DFT results

compound; space group; case; experimental value; functional; V/N [Å3/atom]
kotulskite (PdTe); -; -; volume = 21.17 Å³/atom (diffraction); RPBE; 22.6
hexagonal Sr3PdGa5; P-62m; -; -; r²SCAN; 25.5
trigonal Ge2SiH; P-3; -; -; r2SCAN+rVV10; 18.1
rhombohedral LuZrN2; R-3m; -; -; r²SCAN; 12.5
hexagonal YSeH; P-6m2; -; -; optB86b-vdW; 16.4
orthorhombic LaCoH5; Immm; -; -; r2SCAN+rVV10; 8.8
wurtzite BP; P6_3mc; -; BP (F-43m): volume = 11.77 Å³/atom (diffraction); PET-OMat-S (machine-learned potential); 11.8
cubic Sr; Im-3m; -; Sr (Fm-3m): volume = 56.32 Å³/atom (diffraction); LDA; 46.3
6R-PbI2; R-3m; -; volume = 41.84 Å³/atom (diffraction); GGA-PBE; 49.7
tetragonal Bi2O2S; I4/mmm; -; -; LDA; 16.9
triclinic Zr2HS3Br3; P1; -; -; r2SCAN+rVV10; 25.8
tetragonal CaSrO4; I422; -1.5% uniaxial strain along [001]; -; CHGNet 0.3.0 (machine-learned potential); 12.5
orthorhombic Ra3SnO4(O2); Cmmm; -; -; HSE; 17.7
rhombohedral Cs2Hf4O9; R-3m; -; -; GGA-PBE; 15.9
rhombohedral GaIn3O6; R3; -; -; GGA-PBEsol; 11.9
B2 CoAl; Pm-3m; -; -; GGA-PBEsol; 11.2